Computed values

At the r²SCAN level, KYW2O8 in C2/c shows a heat capacity at constant volume (50 K) of 42 J/(mol K), a heat capacity at constant volume (100 K) of 104 J/(mol K), a heat capacity at constant volume (200 K) of 184 J/(mol K), a heat capacity at constant volume (298 K) of 226 J/(mol K), a heat capacity at constant volume (600 K) of 274 J/(mol K) and a heat capacity at constant volume (1000 K) of 289 J/(mol K). Experimentally, it has a heat capacity of 247.6 J/(mol K) (300 K).
At the r²SCAN level, BaPtF in R-3m shows a heat capacity at constant volume (50 K) of 30.0 J/(mol K), a heat capacity at constant volume (100 K) of 54.0 J/(mol K), a heat capacity at constant volume (200 K) of 68.4 J/(mol K), a heat capacity at constant volume (298 K) of 71.7 J/(mol K), a heat capacity at constant volume (600 K) of 74.1 J/(mol K) and a heat capacity at constant volume (1000 K) of 74.4 J/(mol K).
According to r²SCAN, DyAg2In in Fm-3m has a heat capacity at constant volume (50 K) of 57.2 J/(mol K), a heat capacity at constant volume (100 K) of 84.8 J/(mol K), a heat capacity at constant volume (200 K) of 95.6 J/(mol K), a heat capacity at constant volume (298 K) of 98.0 J/(mol K), a heat capacity at constant volume (600 K) of 99.2 J/(mol K) and a heat capacity at constant volume (1000 K) of 99.6 J/(mol K).
According to r²SCAN, Zn2SnGeN4 in I-4 has a heat capacity at constant volume (50 K) of 22.4 J/(mol K), a heat capacity at constant volume (100 K) of 62.4 J/(mol K), a heat capacity at constant volume (200 K) of 113.6 J/(mol K), a heat capacity at constant volume (298 K) of 146.4 J/(mol K), a heat capacity at constant volume (600 K) of 182.4 J/(mol K) and a heat capacity at constant volume (1000 K) of 192.8 J/(mol K).
According to r²SCAN+rVV10, PdSiSeS2 in C2/m has a heat capacity at constant volume (50 K) of 27.0 J/(mol K), a heat capacity at constant volume (100 K) of 59.0 J/(mol K), a heat capacity at constant volume (200 K) of 94.0 J/(mol K), a heat capacity at constant volume (298 K) of 108.0 J/(mol K), a heat capacity at constant volume (600 K) of 120.0 J/(mol K) and a heat capacity at constant volume (1000 K) of 123.0 J/(mol K).
According to r²SCAN, rubidium dichromate (Rb2Cr2O7) in C2/c has a heat capacity at constant volume (50 K) of 78 J/(mol K), a heat capacity at constant volume (100 K) of 125 J/(mol K), a heat capacity at constant volume (200 K) of 177 J/(mol K), a heat capacity at constant volume (298 K) of 206 J/(mol K), a heat capacity at constant volume (600 K) of 248 J/(mol K) and a heat capacity at constant volume (1000 K) of 264 J/(mol K).
According to r²SCAN, rutile-type palladium(II) fluoride (PdF2) has a heat capacity at constant volume (50 K) of 15.0 J/(mol K), a heat capacity at constant volume (100 K) of 35.4 J/(mol K), a heat capacity at constant volume (200 K) of 57.6 J/(mol K), a heat capacity at constant volume (298 K) of 66.0 J/(mol K), a heat capacity at constant volume (600 K) of 72.3 J/(mol K) and a heat capacity at constant volume (1000 K) of 73.8 J/(mol K).
According to r²SCAN, zinc carbonate (ZnCO3) in Pnma has a heat capacity at constant volume (50 K) of 12.5 J/(mol K), a heat capacity at constant volume (100 K) of 36.5 J/(mol K), a heat capacity at constant volume (200 K) of 63.5 J/(mol K), a heat capacity at constant volume (298 K) of 78.5 J/(mol K), a heat capacity at constant volume (600 K) of 103.5 J/(mol K) and a heat capacity at constant volume (1000 K) of 115.0 J/(mol K). As measured, ZnCO3 (R-3c) has a heat capacity of 80.17 J/(mol K) (298 K).
At the r²SCAN+rVV10 level, BiGaAl2S6 (bismuth gallium aluminum sulfide) in C2/c shows a heat capacity at constant volume (50 K) of 59 J/(mol K), a heat capacity at constant volume (100 K) of 121 J/(mol K), a heat capacity at constant volume (200 K) of 192 J/(mol K), a heat capacity at constant volume (298 K) of 219 J/(mol K), a heat capacity at constant volume (600 K) of 241 J/(mol K) and a heat capacity at constant volume (1000 K) of 246 J/(mol K).
At the r²SCAN level, Sr3MoO6 (strontium molybdenum oxide) in R-3 shows a heat capacity at constant volume (50 K) of 37 J/(mol K), a heat capacity at constant volume (100 K) of 94 J/(mol K), a heat capacity at constant volume (200 K) of 168 J/(mol K), a heat capacity at constant volume (298 K) of 203 J/(mol K), a heat capacity at constant volume (600 K) of 235 J/(mol K) and a heat capacity at constant volume (1000 K) of 244 J/(mol K).
According to r²SCAN, BiRhTiO6 (bismuth rhodium titanium oxide) in P312 has a heat capacity at constant volume (50 K) of 27.0 J/(mol K), a heat capacity at constant volume (100 K) of 70.2 J/(mol K), a heat capacity at constant volume (200 K) of 138.6 J/(mol K), a heat capacity at constant volume (298 K) of 174.6 J/(mol K), a heat capacity at constant volume (600 K) of 209.7 J/(mol K) and a heat capacity at constant volume (1000 K) of 218.7 J/(mol K).
According to r²SCAN, PdPtF6 (palladium platinum fluoride) in R-3 has a heat capacity at constant volume (50 K) of 36.0 J/(mol K), a heat capacity at constant volume (100 K) of 81.6 J/(mol K), a heat capacity at constant volume (200 K) of 137.6 J/(mol K), a heat capacity at constant volume (298 K) of 164.0 J/(mol K), a heat capacity at constant volume (600 K) of 188.8 J/(mol K) and a heat capacity at constant volume (1000 K) of 195.2 J/(mol K).